DFT results

Compound; Symmetry; Method; V/N [Å3/atom]; lab value
Ca₈N₂P₂TeSe; #38; LDA; 22.3; -
NaAuCl₄; #15; r²SCAN; 26.1; NaAuCl4 (P21/c): volume = 26.29 Å³/atom (diffraction)